| composition | unit cell volume [Å³], measured |
|---|---|
| LaSe (Fm-3m, Z = 4, diffraction) | 221 |
| La2SeOF2 (R-3m, hexagonal axes, 36 atoms per cell, single crystal, single-crystal X-ray diffraction) | 678 |
| Rb7Au5O2 (Immm, Z = 2, diffraction) | 875 |
| CaZn2Si2 (I4/mmm, 10 atoms per cell) | 184 |
| BaSm2S4 (Pnma, 28 atoms per cell, diffraction) | 741 |
| TbCd (Pm-3m, Z = 1, diffraction) | 52 |
| Tb2Ni2Sn (P4/mbm, 10 atoms per cell, single crystal, single-crystal X-ray diffraction) | 200 |
| Er3InN (cubic, Pm-3m, 5 atoms per cell) | 106 |
| CuRh2Se4 (cubic spinel, Fd-3m, Z = 8, 300 K, powder XRD) | 1080 |
| AgZnF3 (cubic perovskite, Pm-3m, 5 atoms per cell) | 63 |
| RuI3 (hexagonal, P63/mcm, 8 atoms per cell) | 263 |
| Tm2Sn2O7 (pyrochlore, Fd-3m, Z = 8) | 1100 |
| La2Si2Ni3 (P21/c, 28 atoms per cell, 293 K, diffraction) | 522 |
| Li2PH6O6 (Ia-3, Z = 16, 85 K, diffraction) | 2050 |
| Rb2NaFeF6 (cubic elpasolite, Fm-3m, 40 atoms per cell) | 607 |
| AgInS2 (chalcopyrite, I-42d, 16 atoms per cell) | 387 |
| Ca2MnO4 (tetragonal, I4/mmm, Z = 2) | 162 |
| Mn4Be3(SiO4)3S (helvine, P-43n, Z = 2) | 570 |
| Tl2Ba2Ca2Cu3O10 (Tl-2223, I4/mmm, 38 atoms per cell) | 532 |
| Ga5Ni8Zn36 (cubic, P-43m, Z = 1, X-ray diffraction) | 693 |
| K2S3 (Cmc21, Z = 4, diffraction) | 542 |
| LaMg2Ni9 (PuNi3 type, R-3m, hexagonal axes, 36 atoms per cell) | 503 |
| TiNi (Pm-3m, 2 atoms per cell) | 27 |
| MgO (Fm-3m, 8 atoms per cell) | 75 |
| GdOF (rhombohedral, R-3m, hexagonal axes, 18 atoms per cell) | 250 |
| Ti2CuS4 (R-3m, hexagonal axes, 84 atoms per cell, 293 K, diffraction) | 1490 |
| C3H3O2NS2 (P21/c, Z = 4, 293 K, diffraction) | 555 |
| ZrSe2 (hexagonal, P-3m1, 3 atoms per cell) | 77 |
| FeH13C5Br4NF (Cmc21, Z = 8, 290 K, diffraction) | 2630 |
| ScS (NaCl type, Fm-3m, 8 atoms per cell) | 138 |
| WN (P-6m2, 2 atoms per cell, diffraction) | 20 |
| H3C6Se2S2N3Cl (P212121, 68 atoms per cell, 295 K, diffraction) | 1030 |